monoclinic C₁₀H₁₀Br₄ (P2₁/c, #14), at p = 2 GPa by MACE-MPA-0+D3(BJ) (machine-learned potential) → cell volume per atom 12 Å³/atom [measured: C10H10Br4 (P21/c) at ambient pressure: volume = 12.87 Å³/atom (298 K, diffraction)]
Fe4SnAs12 (Im-3) by r²SCAN → cell volume per atom 17 Å³/atom
rhombohedral AcMg₃K₂F₁₂ (R3̄m, #166) by r²SCAN → cell volume per atom 14 Å³/atom
Sc5Hf3N8 (R-3m) by r²SCAN → cell volume per atom 11 Å³/atom
cubic RhCoTiHf (F4̄3m, #216) by r²SCAN → cell volume per atom 15 Å³/atom
Nb5VRhNi (Pmm2) by GGA-PBEsol → cell volume per atom 16 Å³/atom
FePd4Au5 (C2/m) by r²SCAN → cell volume per atom 16 Å³/atom
tetragonal Al₄Sr (I4/mmm, #139) by r²SCAN → cell volume per atom 22 Å³/atom
monoclinic Zr₅HfMg₃ (Cm, #8) by PET-OMAD-S (machine-learned potential) → cell volume per atom 22 Å³/atom
cubic SnMg₃ (Pm3̄m, #221) by r²SCAN → cell volume per atom 22 Å³/atom
tetragonal ZnCa₂Ba (P4/mmm, #123) by r²SCAN → cell volume per atom 38 Å³/atom
triclinic PaSc₇Bi₇AcSr₁₆O₄₈ (P1, #1) by HSE → cell volume per atom 14 Å³/atom
tetragonal UGeO₄ (I4₁/amd, #141) by r2SCAN+U → cell volume per atom 14 Å³/atom [measured: UGeO4 (I41/a): volume = 12.09 Å³/atom (diffraction)]
orthorhombic Sc₃SeS₂ (Cmcm, #63) by SevenNet-l3i5 (machine-learned potential) → cell volume per atom 19 Å³/atom
triclinic MoYSe₃ (P1̄, #2) by r2SCAN+rVV10 → cell volume per atom 24 Å³/atom
thortveitite-type scandium pyrosilicate, biaxially strained by +3% in the (100) plane by GGA-PBEsol → cell volume per atom 12 Å³/atom [measured: unstrained Sc2Si2O7 (C2/m): volume = 11.47 Å³/atom (diffraction)]
tetragonal Rh₅Hf₄Sc (P4/mmm, #123) by r²SCAN → cell volume per atom 17 Å³/atom
orthorhombic GaVRh₂ (Pmmn, #59) by r²SCAN → cell volume per atom 14 Å³/atom
trigonal RhKTe₂ (P3̄m1, #164) by SCAN+rVV10 → cell volume per atom 28 Å³/atom
monoclinic NaH₂PO₂ (C2/m, #12) by r2SCAN+rVV10 → cell volume per atom 14 Å³/atom
monoclinic Ir₅NiFe₄ (C2/m, #12) by r²SCAN → cell volume per atom 13 Å³/atom
MgHf2Ti (P4/mmm) by WC → cell volume per atom 21 Å³/atom
tetragonal AgSc₂Si₂ (P4/mbm, #127) by r²SCAN → cell volume per atom 18 Å³/atom
orthorhombic Zn₅Cu₇Sr (Imm2, #44) by r²SCAN → cell volume per atom 14 Å³/atom